Simulation summary

Compound	Symmetry	System	experimental value	Functional	Remark	Result
Cu3GeO4	Pmn2_1, no. 31	-	-	r2SCAN	-	energy above hull 117 meV/atom; cohesive energy 4.32 eV/atom; states at Fermi level 0.44 per eV per atom; unenhanced Sommerfeld coefficient 8.24 mJ/(mol K²); density 5.90 g/cm³
Rh2SiSb	Pmn2_1, no. 31	-	-	r2SCAN	-	energy above hull 93 meV/atom; cohesive energy 5.16 eV/atom; states at Fermi level 0.21 per eV per atom; unenhanced Sommerfeld coefficient 1.96 mJ/(mol K²); density 9.10 g/cm³; formation energy with spin-orbit coupling -0.627 eV/atom
NaFe4Sb12 skutterudite	-	double counting: fixed, bands: r2scan, kelvin: 600	NaFe4Sb12 (Im-3): Sommerfeld coefficient = 145 mJ/(mol K²) (below 14 K, from the heat capacity, on a polycrystal)	r²SCAN+DMFT at 600 K with a fixed double counting	-	magnetic ions' share of the states at the poorer edge of the gap by DMFT, taken as 0 if there is no gap or a wide band sets it 0.00 %; electronic heat capacity coefficient by DMFT 117 mJ/(mol K²)
Ti5GeSi2	I4/mcm	-	-	r2SCAN	-	energy above hull 31 meV/atom; cohesive energy 5.33 eV/atom; states at Fermi level 0.67 per eV per atom; unenhanced Sommerfeld coefficient 12.72 mJ/(mol K²); density 4.91 g/cm³
caesium iodate (CsIO3)	R3m, no. 160	-	CsIO3 (phase not stated): standard entropy = 167 J/(mol K) (298 K)	r2SCAN	-	vibrational entropy (50 K) 29.5 J/(mol K); vibrational entropy (100 K) 69.0 J/(mol K); vibrational entropy (200 K) 125.0 J/(mol K); vibrational entropy (298 K) 163.5 J/(mol K); vibrational entropy (600 K) 241.0 J/(mol K); vibrational entropy (1000 K) 302.5 J/(mol K)
Rh2TaIn	I4/mmm, no. 139	-	-	r2SCAN	-	energy above hull 0.0 meV/atom; cohesive energy 5.85 eV/atom; states at Fermi level 0.42 per eV per atom; unenhanced Sommerfeld coefficient 4.00 mJ/(mol K²); density 13.05 g/cm³; formation energy with spin-orbit coupling -0.547 eV/atom
PaFeNiH6	P-6m2, no. 187	-	-	r2SCAN	-	energy above hull 51 meV/atom; cohesive energy 3.53 eV/atom; states at Fermi level 0.26 per eV per atom; unenhanced Sommerfeld coefficient 5.58 mJ/(mol K²); density 8.64 g/cm³; formation energy with spin-orbit coupling -0.231 eV/atom
SrRu2S4O2	C2	-	-	PBEsol+DMFT	-	electronic heat capacity coefficient γ 7.848 mJ/(mol K²)
BaLaAuSe3	Cmcm, no. 63	-	-	r²SCAN+rVV10	-	vibrational entropy (50 K) 54.0 J/(mol K); vibrational entropy (100 K) 124.2 J/(mol K); vibrational entropy (200 K) 216.6 J/(mol K); vibrational entropy (298 K) 273.6 J/(mol K); vibrational entropy (600 K) 376.8 J/(mol K); vibrational entropy (1000 K) 453.0 J/(mol K)
Ca2As	I4/mmm, no. 139	-	-	r²SCAN+rVV10	-	isochoric heat capacity (50 K) 25.2 J/(mol K); isochoric heat capacity (100 K) 52.2 J/(mol K); isochoric heat capacity (200 K) 67.8 J/(mol K); isochoric heat capacity (298 K) 71.4 J/(mol K); isochoric heat capacity (600 K) 74.1 J/(mol K); isochoric heat capacity (1000 K) 74.4 J/(mol K)
Zn2TeS	P-4m2	-	-	r2SCAN	-	isochoric heat capacity (50 K) 32.8 J/(mol K); isochoric heat capacity (100 K) 64.0 J/(mol K); isochoric heat capacity (200 K) 87.2 J/(mol K); isochoric heat capacity (298 K) 93.6 J/(mol K); isochoric heat capacity (600 K) 98.4 J/(mol K); isochoric heat capacity (1000 K) 99.2 J/(mol K)
Mn11Pd21	P4/mmm, no. 123	-	-	r2SCAN	-	energy above hull 22 meV/atom; cohesive energy 4.24 eV/atom; states at Fermi level 0.45 per eV per atom; unenhanced Sommerfeld coefficient 33.9 mJ/(mol K²); density 9.92 g/cm³
MgNiIr	Imma, no. 74	-	-	r2SCAN	-	energy above hull 15 meV/atom; cohesive energy 4.77 eV/atom; states at Fermi level 0.68 per eV per atom; unenhanced Sommerfeld coefficient 4.80 mJ/(mol K²); density 10.54 g/cm³; formation energy with spin-orbit coupling -0.281 eV/atom
Cu3Zn2Al2	R-3m	-	-	r2SCAN	-	energy above hull 34 meV/atom; cohesive energy 3.27 eV/atom; states at Fermi level 0.26 per eV per atom; unenhanced Sommerfeld coefficient 4.34 mJ/(mol K²); density 6.44 g/cm³
La3Fe2Ge4	C2/m, no. 12	-	-	PBEsol+DMFT	-	electronic heat capacity coefficient γ 26.640 mJ/(mol K²)
Zr6RuPd	I4/mmm	-	-	r2SCAN	-	energy above hull 45 meV/atom; cohesive energy 5.89 eV/atom; states at Fermi level 1.00 per eV per atom; unenhanced Sommerfeld coefficient 18.96 mJ/(mol K²); density 7.66 g/cm³
Y6Si2AsTe3	C2/m, no. 12	-	-	r²SCAN+rVV10	-	energy above hull 0.0 meV/atom; cohesive energy 5.34 eV/atom; states at Fermi level 0.20 per eV per atom; unenhanced Sommerfeld coefficient 5.6 mJ/(mol K²); density 5.36 g/cm³; formation energy with spin-orbit coupling -1.484 eV/atom
Zr5MnFe4	P4/mmm, no. 123	-	-	r2SCAN	-	energy above hull 121 meV/atom; cohesive energy 5.06 eV/atom; states at Fermi level 0.62 per eV per atom; unenhanced Sommerfeld coefficient 14.6 mJ/(mol K²); density 7.27 g/cm³
Ca2AuP	Fm-3m, no. 225	-	-	PET-OMAD-S (machine-learned potential)	-	lowest optical phonon at the zone centre (negative if imaginary) 88.07 cm⁻¹; mean linear thermal expansion coefficient at 300 K 17.54 10⁻⁶/K; mean Grüneisen parameter at 300 K 1.682; heat capacity at constant pressure at 300 K 98.00 J/(mol K); entropy at 298.15 K 156.76 J/(mol K)
Y5Ir4Ge10	P4/mbm	-	-	r2SCAN	-	energy above hull 4 meV/atom; cohesive energy 5.47 eV/atom; states at Fermi level 0.35 per eV per atom; unenhanced Sommerfeld coefficient 15.4 mJ/(mol K²); density 8.86 g/cm³; formation energy with spin-orbit coupling -0.837 eV/atom
Ta2MoOs	Fm-3m, no. 225	(111) biaxial strain, ε = +1.5%	-	PBEsol+DMFT	-	electronic heat capacity coefficient γ 3.076 mJ/(mol K²)
MgCoPtSi2	C2/m, no. 12	superlattice with a 1 + 1 repeat	-	PBEsol+DMFT	-	electronic heat capacity coefficient γ 6.945 mJ/(mol K²)
TiCo4Cu3	I4/mmm, no. 139	using the TiCo4Al3 cell parameters	-	PBEsol+DMFT	-	electronic heat capacity coefficient γ 77.752 mJ/(mol K²)
amorphous Si0.56La0.3Mg0.08K0.06O1.68	-	-	-	r²SCAN+rVV10	a learned potential made the glass	vibrational entropy at 300 K 2.24 k_B per atom; zero-point energy 84.4 meV/atom